DFT results

With r2SCAN+rVV10, we obtain for C6H4CuN5 [P-1] a hull distance of 272 meV per atom, a cohesive energy (E_coh) of 5.11 eV atom⁻¹ and a theoretical density of 2.19 g/cm³.
Calculations on chalcopyrite copper indium telluride with HSE06 yield a calculated smallest direct gap of 1.02 eV, a calculated Eg^SOC of 0.77 eV and a calculated minimum direct band gap with spin-orbit coupling of 0.77 eV. In experiments on it, the band gap is 0.95 eV and the band gap is 1.06 eV.
Calculations on Sr3Fe2O5Br2 [I4/mmm] with r2SCAN yield a mean combined spin moment of each Fe atom and the polarization it induces of 4.61 μ_B.
With HSE06 + spin-orbit coupling, we obtain for hole carriers in YAl7N8 [Cm] (remark: The holes are so heavy that they may hop rather than move in bands, which the calculation assumes) a (S²σ/τ)_max at room temperature of 9.8 ×10¹⁰ W/(m K² s), a (S²σ/τ)_max at T = 600 K of 11 ×10¹⁰ W/(m K² s) and a (S²σ/τ)_max at T = 900 K of 12 ×10¹⁰ W/(m K² s).
With r2SCAN+rVV10 with HSE06 band edges, we obtain for rhombohedral Al2O3(01-12) contacted by Au(110), coincidence cell 2 (remark: this method failed a lab check: a barrier's change between two metals on one substrate) an Ec − EF at the interface of 4.25 eV and an EF − Ev at the interface of 3.95 eV. In the lab, Au on Al2O3 (amorphous) shows a Schottky barrier for electrons of 4.1 eV (ALD film on (100) Si, not crystallized, internal photoemission).
With r2SCAN, we obtain for BiIrS [Pca21] a b-axis electron effective mass of 0.71 mₑ, an electron mass parallel to the c-axis of 0.92 mₑ and an electron effective mass along a of 1.1 mₑ.
Calculations on C5H6S4 [C2/c] with HSE06 yield a calculated electronic band gap of 2.98 eV.
With r2SCAN, we obtain for Na2Ga2OSe3 [C2] a calculated electronic band gap of 2.28 eV.
With r2SCAN+rVV10, we obtain for NbTeSe2 [P2/m] an Im ε_inter at ħω = 3 eV of 5.6 and an Im ε_inter at ħω = 5 eV of 7.7.
With r2SCAN, we obtain for Y2Ni3Zn [Fmmm] a Drude plasma energy ħΩ_p of 3.55 eV, a root mean square (RMS) electron velocity on the Fermi surface of 3.36 ×10⁵ m/s, a product of resistivity and mean free path of 14.8 ×10⁻¹⁶ Ω m², a smallest principal plasma frequency of 3.48 eV, an ωp,max of 3.60 eV and a product of resistivity and electron mean free path along the most favourable axis of 14.5 ×10⁻¹⁶ Ω m².
With r2SCAN, we obtain for Sc4Cu3Zn [Pmmm] a real part of the relative permittivity at 633 nm of -1.3 and an imaginary permittivity ε″ at 633 nm of 8.7.
Calculations on copper niobate [Immm] with r2SCAN yield a modulus of elasticity in shear of 105 GPa and a Young's modulus E of 267 GPa.
With optB86b-vdW, we obtain for La4Te2Br3 [P-3m1] a theoretical density of 5.94 g/cm³, a formation energy with respect to competing phases of 47 meV per atom and a Fermi-level density of states of 0.71 per eV per atom.
With r2SCAN, we obtain for Mg4Al5 [P63/mmc] an Im ε_inter at ħω = 0.5 eV of 83, an Im ε_inter at ħω = 0.75 eV of 86, an Im ε_inter at ħω = 1 eV of 65, an Im ε_inter at ħω = 1.25 eV of 50, an Im ε_inter at ħω = 1.5 eV of 46 and an Im ε_inter at ħω = 2 eV of 28.
Calculations on Ba(IO3)F [P21/c] with r2SCAN+rVV10 yield a calculated electronic band gap of 3.98 eV.
Calculations on Ta2Pb [I4/mmm] (-3.6% biaxial strain in the (110) plane) with r2SCAN yield a lowest zone-centre optic mode frequency (negative when imaginary) of 114.9 cm^-1.